Computed values

Y3SiTe2 (C2/c) / DFT-HSE06 / calculated band gap E_g: 0.00 eV
half-Heusler zirconium nickel tin (F-43m, No. 216) / DFT-HSE06 / calculated band gap E_g: 0.58 eV; vs measured: band gap 0.5 eV (half-Heusler, single crystal, angle-resolved photoemission spectroscopy)
Ba3VO6 (Cmc21, No. 36) / DFT-r2SCAN / calculated band gap E_g: 0.59 eV
Ta3Ir2NiZnAl2 (Amm2, No. 38) / DFT-r2SCAN / calculated band gap E_g: 0.00 eV